First-principles data

[DFT-PBEsol] Hf2TiSiO8 in Cmm2: volume = 10.7 A^3/atom
[DFT-PBEsol] Gd2S3-type Y₂O₃, at 2.5 GPa: volume = 12.3 A^3/atom [expt.: Y2O3 (Ia-3) at ambient pressure: volume = 14.81 Å³/atom (diffraction)]
[DFT-r2SCAN] CdPbCu₄O₆ in Pmm2, orthorhombic: volume = 12.9 A^3/atom
[WC] BaSrCd₂F₈ in Cm, monoclinic: volume = 15.7 A^3/atom
[PET-OMat-S+D3(BJ) (machine-learned potential)] C2H5N11O2 in P-1, at 1.5 GPa (remark: doubtful: it relaxed to a cell whose proportions differ from the given one's by over 8%): volume = 9.7 A^3/atom [expt.: C2H5N11O2 (P-1) at ambient pressure: volume = 10.44 Å³/atom (153 K, diffraction)]
[DFT-PBEsol] Rh in P63/mmc: volume = 13.5 A^3/atom [expt.: Rh (Fm-3m): volume = 13.75 Å³/atom (diffraction)]
[DFT-r2SCAN] ScHgPb in F4̄3m, cubic: volume = 26.6 A^3/atom
[BEEF-vdW] TaMoSe₂Te₂ in P3m1, trigonal, +1.6% biaxial strain in the (0001) plane: volume = 26.1 A^3/atom
[DFT-r2SCAN] ScIn2AlN4 in C2/m: volume = 11.3 A^3/atom
[r²SCAN+rVV10] Al3Ge10P3 in Pmm2: volume = 21.8 A^3/atom
[DFT-r2SCAN] RbBe2RhF8 in R-3m: volume = 15.2 A^3/atom
[r²SCAN+rVV10] Sn₃HfSSe₇ in Cm, monoclinic, +1% uniaxial strain along [010]: volume = 26.0 A^3/atom
[DFT-r2SCAN] KEu2TaO6 in C2/m: volume = 14.6 A^3/atom
[DFT-HSE06] InNbO₄ in I4₁/a, tetragonal: volume = 11.5 A^3/atom [expt.: InNbO4 (P2/c): volume = 11.96 Å³/atom (diffraction)]
[DFT-r2SCAN] Sc₂Rh₂Zn in Immm, orthorhombic: volume = 17.3 A^3/atom
[r²SCAN+U] SrCmVO₄ in Aem2, orthorhombic: volume = 13.2 A^3/atom
[DFT-PBEsol] ordered ScTe₀.₇₅Se₀.₂₅ in Cmmm, orthorhombic, Imma order with 42% unlike pairs: volume = 23.3 A^3/atom
[r²SCAN+rVV10] C6H10F6N2Si in P2/c, at 2 GPa: volume = 8.4 A^3/atom [expt.: C6H10F6N2Si (P2/c) at ambient pressure: volume = 9.40 Å³/atom (100 K, diffraction)]
[rVV10] PdTeSe in P-3m1, 4 + 4 superlattice: volume = 23.6 A^3/atom
[DFT-PBEsol] GaAl4N2P3 in I-4m2: volume = 15.7 A^3/atom
[DFT-r2SCAN] CsNaCdS₂ in I4̄m2, tetragonal: volume = 28.1 A^3/atom
[r²SCAN+rVV10] Ni₃Se₄O₂ in R3, rhombohedral: volume = 16.5 A^3/atom
[DFT-r2SCAN] NbMo₅W₂ in P4̄m2, tetragonal: volume = 16.2 A^3/atom
[r²SCAN+rVV10] SrLaAuTeSe₂ in Cmcm, orthorhombic: volume = 29.3 A^3/atom
[DFT-HSE06] pyrite-type GeN₂ in Pa3̄, cubic, -2% uniaxial strain along [111]: volume = 8.3 A^3/atom
[MACE-MPA-0 (machine-learned potential)] Sc4RhCo2Hg in R-3m: volume = 17.3 A^3/atom
[SevenNet-0 (machine-learned potential)] TaW₂CN₂ in Cm, monoclinic: volume = 10.7 A^3/atom
[MACE-MPA-0 (machine-learned potential)] AgAlTe₂ in Fdd2, orthorhombic: volume = 31.7 A^3/atom [expt.: AgAlTe2 (I-42d): volume = 29.31 Å³/atom (diffraction)]
[DFT-r2SCAN] LaCmAu₂ in Pmmn, orthorhombic: volume = 26.4 A^3/atom
[r²SCAN+rVV10] Cs₃NbPoS₃ in R3m, rhombohedral: volume = 39.6 A^3/atom
[DFT-r2SCAN] Ta₂Ni₂Au in P4/mbm, tetragonal: volume = 14.7 A^3/atom
[DFT-PBEsol] C₄H₇BrINSe₂ in Cc, monoclinic: volume = 14.8 A^3/atom